Calculations on Ba4GeP4 [P-43n, No. 218] with r2SCAN+rVV10 yield a heat capacity Cv at 50 K of 89.1 J/(mol K), a heat capacity Cv at 100 K of 155.7 J/(mol K), a heat capacity Cv at 200 K of 200.7 J/(mol K), a heat capacity Cv at 298 K of 212.4 J/(mol K), a heat capacity Cv at 600 K of 221.4 J/(mol K) and a heat capacity Cv at 1000 K of 223.2 J/(mol K).

Calculations on MgHgTe2 [P-4m2] with r2SCAN+rVV10 yield a heat capacity Cv at 50 K of 49.6 J/(mol K), a heat capacity Cv at 100 K of 74.8 J/(mol K), a heat capacity Cv at 200 K of 91.6 J/(mol K), a heat capacity Cv at 298 K of 95.6 J/(mol K), a heat capacity Cv at 600 K of 98.8 J/(mol K) and a heat capacity Cv at 1000 K of 99.2 J/(mol K).

Calculations on aluminium fluoride (AlF3) [Im-3, No. 204] with r2SCAN meta-GGA yield a heat capacity Cv at 50 K of 6.4 J/(mol K), a heat capacity Cv at 100 K of 25.6 J/(mol K), a heat capacity Cv at 200 K of 56.8 J/(mol K), a heat capacity Cv at 298 K of 74.0 J/(mol K), a heat capacity Cv at 600 K of 91.6 J/(mol K) and a heat capacity Cv at 1000 K of 96.8 J/(mol K). In experiments on AlF3 (R-3c), the heat capacity is 75.122 J/(mol K) (298.15 K).

Calculations on B11 TiAu [P4/nmm] with r2SCAN meta-GGA yield a heat capacity Cv at 50 K of 16.6 J/(mol K), a heat capacity Cv at 100 K of 32.2 J/(mol K), a heat capacity Cv at 200 K of 43.8 J/(mol K), a heat capacity Cv at 298 K of 47.0 J/(mol K), a heat capacity Cv at 600 K of 49.2 J/(mol K) and a heat capacity Cv at 1000 K of 49.6 J/(mol K).

Calculations on NaSr3SbO6 [R-3c, No. 167] with r2SCAN meta-GGA yield a heat capacity Cv at 50 K of 40 J/(mol K), a heat capacity Cv at 100 K of 108 J/(mol K), a heat capacity Cv at 200 K of 189 J/(mol K), a heat capacity Cv at 298 K of 227 J/(mol K), a heat capacity Cv at 600 K of 261 J/(mol K) and a heat capacity Cv at 1000 K of 270 J/(mol K).

With r2SCAN meta-GGA, we obtain for K3ZrIr2O9 [P6_3/mmc, No. 194] a heat capacity Cv at 50 K of 57 J/(mol K), a heat capacity Cv at 100 K of 146 J/(mol K), a heat capacity Cv at 200 K of 250 J/(mol K), a heat capacity Cv at 298 K of 302 J/(mol K), a heat capacity Cv at 600 K of 352 J/(mol K) and a heat capacity Cv at 1000 K of 366 J/(mol K).

Calculations on HoBi2O4Br [P4/mmm] with r2SCAN meta-GGA yield a heat capacity Cv at 50 K of 52.8 J/(mol K), a heat capacity Cv at 100 K of 96.8 J/(mol K), a heat capacity Cv at 200 K of 147.2 J/(mol K), a heat capacity Cv at 298 K of 170.4 J/(mol K), a heat capacity Cv at 600 K of 191.2 J/(mol K) and a heat capacity Cv at 1000 K of 196.8 J/(mol K).

Calculations on MnZrSe4 [C2/m, No. 12] with r2SCAN+rVV10 yield a heat capacity Cv at 50 K of 51.0 J/(mol K), a heat capacity Cv at 100 K of 102.6 J/(mol K), a heat capacity Cv at 200 K of 134.4 J/(mol K), a heat capacity Cv at 298 K of 142.2 J/(mol K), a heat capacity Cv at 600 K of 147.6 J/(mol K) and a heat capacity Cv at 1000 K of 148.8 J/(mol K).

With r2SCAN meta-GGA, we obtain for monticellite (CaMgSiO4) [Pnma] a heat capacity Cv at 50 K of 9.1 J/(mol K), a heat capacity Cv at 100 K of 40.6 J/(mol K), a heat capacity Cv at 200 K of 91.7 J/(mol K), a heat capacity Cv at 298 K of 121.1 J/(mol K), a heat capacity Cv at 600 K of 156.1 J/(mol K) and a heat capacity Cv at 1000 K of 167.3 J/(mol K). Experiment gives it a heat capacity of 123 J/(mol K) (298.15 K, evaluated compilation).

With r2SCAN meta-GGA, we obtain for NbRuSb half-Heusler a heat capacity Cv at 50 K of 15.6 J/(mol K), a heat capacity Cv at 100 K of 43.8 J/(mol K), a heat capacity Cv at 200 K of 64.5 J/(mol K), a heat capacity Cv at 298 K of 69.9 J/(mol K), a heat capacity Cv at 600 K of 73.5 J/(mol K) and a heat capacity Cv at 1000 K of 74.4 J/(mol K).

With r2SCAN meta-GGA, we obtain for Mg2Al3CrS8 [R-3m] a heat capacity Cv at 50 K of 35 J/(mol K), a heat capacity Cv at 100 K of 132 J/(mol K), a heat capacity Cv at 200 K of 256 J/(mol K), a heat capacity Cv at 298 K of 301 J/(mol K), a heat capacity Cv at 600 K of 336 J/(mol K) and a heat capacity Cv at 1000 K of 344 J/(mol K).

Calculations on orthorhombic distrontium silicide (Sr2Si) [Pnma, No. 62] with r2SCAN meta-GGA yield a heat capacity Cv at 50 K of 32.1 J/(mol K), a heat capacity Cv at 100 K of 55.8 J/(mol K), a heat capacity Cv at 200 K of 69.0 J/(mol K), a heat capacity Cv at 298 K of 72.0 J/(mol K), a heat capacity Cv at 600 K of 74.1 J/(mol K) and a heat capacity Cv at 1000 K of 74.7 J/(mol K).

With r2SCAN+rVV10, we obtain for wurtzite InP [P63mc] a heat capacity Cv at 50 K of 14.6 J/(mol K), a heat capacity Cv at 100 K of 26.6 J/(mol K), a heat capacity Cv at 200 K of 40.2 J/(mol K), a heat capacity Cv at 298 K of 45.0 J/(mol K), a heat capacity Cv at 600 K of 48.6 J/(mol K) and a heat capacity Cv at 1000 K of 49.4 J/(mol K). Experimentally, In0.5P0.5 (alloy, F-43m) has a heat capacity of 22.76 J/(mol K) (298 K, handbook value).

Calculations on Ca3Zr2SnN6 [C2/m, No. 12] with r2SCAN meta-GGA yield a heat capacity Cv at 50 K of 28 J/(mol K), a heat capacity Cv at 100 K of 92 J/(mol K), a heat capacity Cv at 200 K of 193 J/(mol K), a heat capacity Cv at 298 K of 240 J/(mol K), a heat capacity Cv at 600 K of 282 J/(mol K) and a heat capacity Cv at 1000 K of 293 J/(mol K).

Calculations on CaYMo2O8 [I-4] with r2SCAN+U yield a heat capacity Cv at 50 K of 36 J/(mol K), a heat capacity Cv at 100 K of 102 J/(mol K), a heat capacity Cv at 200 K of 184 J/(mol K), a heat capacity Cv at 298 K of 227 J/(mol K), a heat capacity Cv at 600 K of 275 J/(mol K) and a heat capacity Cv at 1000 K of 290 J/(mol K).

With r2SCAN meta-GGA, we obtain for Nb3Ir [Pm-3n] a heat capacity Cv at 50 K of 26.0 J/(mol K), a heat capacity Cv at 100 K of 63.6 J/(mol K), a heat capacity Cv at 200 K of 88.0 J/(mol K), a heat capacity Cv at 298 K of 94.0 J/(mol K), a heat capacity Cv at 600 K of 98.4 J/(mol K) and a heat capacity Cv at 1000 K of 99.2 J/(mol K).